Calculated properties

α-GaAgO2 (R-3m), +4.5% shear strain between [11-20] and [0001] by DFT (PBEsol) (remark: without LO-TO splitting) => top optical phonon 651 cm⁻¹ [expt.: unstrained GaAgO2 (3-layer polytype, R-3m): highest zone-centre phonon 674 cm⁻¹ (powder, Raman)]